{"formula": "Fe9 Nb1 Sc2", "sg": "R3̄m", "xc": "r2SCAN + spin-orbit coupling", "orbital contribution to the Sc magnetic moment with spins oriented along the c axis [Bohr magnetons]": -0.002, "orbital contribution to the Nb magnetic moment with spins oriented along the c axis [Bohr magnetons]": -0.030, "m_orb(Sc) for M ∥ a [Bohr magnetons]": -0.003, "m_orb(Nb) for M ∥ a [Bohr magnetons]": -0.026}
{"formula": "vanadium trifluoride", "sg": "P2₁/c", "xc": "r2SCAN + spin-orbit coupling", "spin magnetization [T]": 0.45}
{"formula": "B2 TiRu", "experiment": "formation enthalpy = -154 kJ/mol (by calorimetry)", "xc": "BEEF-vdW", "ΔE_f [eV/atom]": -0.8}
{"formula": "Ag5Pd5Sn2", "sg": "Pmmm", "case": "1 + 1 superlattice", "xc": "rMS-RPBEl", "DOS near E_F (about ±0.4 eV) [states/eV per atom]": 0.326}
{"formula": "Ca4Al2N", "sg": "I41/amd", "xc": "DFT (r2SCAN)", "remark": "metallic, and in good metals electrons carry most of the heat", "K/G": 1.30, "speed of sound (longitudinal) [km s⁻¹]": 6.65, "transverse sound velocity [km s⁻¹]": 4.10, "average speed of sound [km s⁻¹]": 4.52, "Debye temp. [K]": 468, "minimum lattice thermal conductivity [W/mK]": 1.0}
{"formula": "Al1 Sc3", "sg": "Immm", "xc": "DFT (r2SCAN)", "computed band gap E_g [eV]": 0.0}
{"formula": "lithium cobalt(II) phosphate", "sg": "C2/c", "case": "neutral point defect Li_P, supercell of 42 atoms", "experiment": "undoped LiCoPO4 (Pnma): optical gap = 4.6 eV (powder, main absorption edge in diffuse reflectance)", "xc": "r2SCAN50", "computed largest energy gap near the Fermi level [eV]": 6.531, "computed HOMO-LUMO energy gap ΔE_HL [eV]": 6.531, "net spin magnetic moment per cell [Bohr magnetons]": 22, "maximum local spin moment [Bohr magnetons]": 3.289}
{"formula": "Mg1 Mo1 Ti2", "sg": "P4/mmm", "xc": "DFT (r2SCAN)", "compression modulus [GPa]": 98}
{"formula": "S3 Se2 Sn6 Te1", "sg": "C2/m", "xc": "r2SCAN+rVV10", "real part of the dielectric constant at a wavelength of 633 nm": 15, "Im(ε) at 633 nm": 27}
{"formula": "barium chloroplatinate", "sg": "C2/c", "case": "point defect Fe_Pt, host decomposition products as atomic reservoirs", "xc": "r2SCAN+rVV10 with HSE06 band edges", "energy of defect formation with the Fermi level at the gap centre [eV]": 1.14}
{"formula": "Co1 Pd11 Tl12", "sg": "Fmmm", "xc": "DFT (r2SCAN)", "volumetric mass density [g cm⁻³]": 11.86, "energy above the convex hull of competing phases [meV per atom]": 40, "cohesive energy of the solid [eV/atom]": 3.30, "N(E_F) [per eV per atom]": 0.47}
{"formula": "Al5 Pt1", "sg": "C2/m", "xc": "AM05", "DOS near E_F (about ±0.2 eV) [states/eV per atom]": 0.332, "Drude plasma energy ħω_p averaged over directions [eV]": 6.980, "orientation-averaged ρλ product [10⁻¹⁶ Ω m²]": 10.23}
{"formula": "Ca1 O8 Te1 Zr2", "sg": "Cmmm", "case": "point defect Te_Zr, in the growth limit that most favours this defect", "xc": "r2SCAN with HSE06 band edges", "remark": "further charges may be stable", "charge-state +2 formation energy (E_F at the VB maximum) [eV]": -3.57, "charge-state +1 formation energy (E_F at the VB maximum) [eV]": -1.04, "charge-state 0 formation energy (E_F at the VB maximum) [eV]": 0.72}
{"formula": "ZnNiGaO4", "sg": "C2/c", "case": "at 600 K", "xc": "r2SCAN+U", "cubic anharmonic force as a percentage of the harmonic force at classical thermal displacements": 22, "four-phonon share of heat-carrying phonon scattering in per cent": 7, "wave-like tunneling share of κ_L in percent": 6}
{"formula": "SrP", "sg": "Fm-3m", "xc": "MS-PBEl", "DOS near E_F (about ±0.2 eV) [states/eV per atom]": 1.605, "⟨v_F⟩ [10⁵ m/s]": 3.080}
{"formula": "AgC2N3", "sg": "Pnma", "case": "(010) surface, ending in AgC2N3 over AgC2N3", "xc": "r2SCAN+rVV10", "surface energy σ [J/m^2]": 0.2}
{"formula": "Y6Sb5Se", "sg": "C2/m", "case": "(010) surface, 12.8 Å film", "xc": "hybrid DFT (HSE06)", "work function φ [eV]": 3.8}
{"formula": "In2AlGaP3As", "sg": "Cm", "case": "-0.5% biaxial strain in the (010) plane", "xc": "DFT (PBEsol)", "remark": "without LO-TO splitting", "top zone-centre optical mode [cm⁻¹]": 400}
{"formula": "Al2 Au2 Eu1", "sg": "P4/nmm", "xc": "DFT (PBEsol)", "a-axis resistivity at 300 K [micro-ohm cm]": 23, "c-axis resistivity at 300 K [micro-ohm cm]": 54}
{"formula": "La3Rh2B2N3", "sg": "I4/mmm", "xc": "DFT (r2SCAN)", "average net Bader charge per La atom [e]": 1.76, "average net Bader charge per Rh atom [e]": -0.51, "average net Bader charge per B atom [e]": 0.79, "average net Bader charge per N atom [e]": -1.95}
{"formula": "Ba1 S4 Y2", "sg": "Cmcm", "xc": "r2SCAN+rVV10", "electron effective mass m* [m0]": 0.51}
{"formula": "HfSn2O6", "sg": "I4/mmm", "xc": "r2SCAN+rVV10", "net magnetization [Bohr magnetons per atom]": 0.0}
{"formula": "Ge2 O7 Sc1 Y1", "sg": "C2", "case": "biaxially strained by -0.8% in the (001) plane", "xc": "DFT (r2SCAN)", "remark": "without LO-TO splitting", "top zone-centre optical mode [cm⁻¹]": 923}
{"formula": "Bi2GaO6", "sg": "P42/mnm", "case": "(211) surface", "xc": "DFT (r2SCAN)", "surface energy σ [J/m^2]": 0.7}